Hf₂ZrSb in Cmcm by r²SCAN -> quadrupole coupling size (Sb) 42.7 MHz, highest NQR line (Sb) 12.8 MHz
Sc(O2)(PO4) in P21/c by r²SCAN -> electron density of states mass 28 m_e, effective density of conduction states at 300 K 3.7e+21 per cm³, distance to the next conduction band of its spin 0.00 eV, hole mass 6.8 m_e, hole density of states mass 13 m_e, effective density of valence states at 300 K 1.2e+21 per cm³
Au₇Zn in Fm3̄m, In(Zn) defect, 1 in 4 by HSE06 -> density of states within about 0.4 eV of the Fermi level 0.258 states/eV per atom
NbMoCo6 in P-6m2 by r²SCAN -> mean interband ε2 from 800 to 2500 nm 46
wolframite-type MgWO4 in P2/c, -1% uniaxial strain along [010] by TM -> volume 10.9 Å³ per atom [experiment: unstrained MgWO4 (P2/c): volume = 11.00 Å³/atom (diffraction)]
K₂Nb₅O₈ in P4mm by r²SCAN -> density 5.41 g/cm³, energy above competing phases 65 meV/atom, cohesive energy 6.16 eV/atom, states at Fermi level 0.21 per eV per atom
Co₂PtPd in P4/mmm, +1% uniaxial strain along [001], other dimensions held by LDA -> net moment 1.08 μB per atom
Rb2Li2US4 in C2/m by r2SCAN+rVV10 -> energy of formation -1.67 eV per atom
Mn₂PtGe in P4/mmm, -2.4% uniaxial strain along [100] by SevenNet-0 (machine-learned potential) -> energy relative to the unstrained cell 1.831 meV/atom, uniaxial stress, positive in tension -1.613 GPa
CaZn2As2 in P-3m1, (0001) surface, ending in Zn over As, from the bulk band edges by HSE06 -> surface electron affinity 3.28 eV
LaPd₂Al₂ in P4/nmm by r²SCAN -> plasma energy 4.3 eV, root mean square Fermi speed 0.43 ×10⁶ m/s, states of both spins at Fermi level 0.77 per eV per atom, electron phonon coupling lambda 1.05, transport electron phonon coupling 1.00, phonon energy below which half of the transport coupling lies 9.0 meV
orthorhombic Pd₂B(010) on a rhombohedral BaTiO₃(112̄0) substrate by r2SCAN+rVV10 with HSE06 band edges (remark: this method failed a lab check: a barrier's change between two metals on one substrate) -> electron barrier 0.23 eV, hole barrier 3.44 eV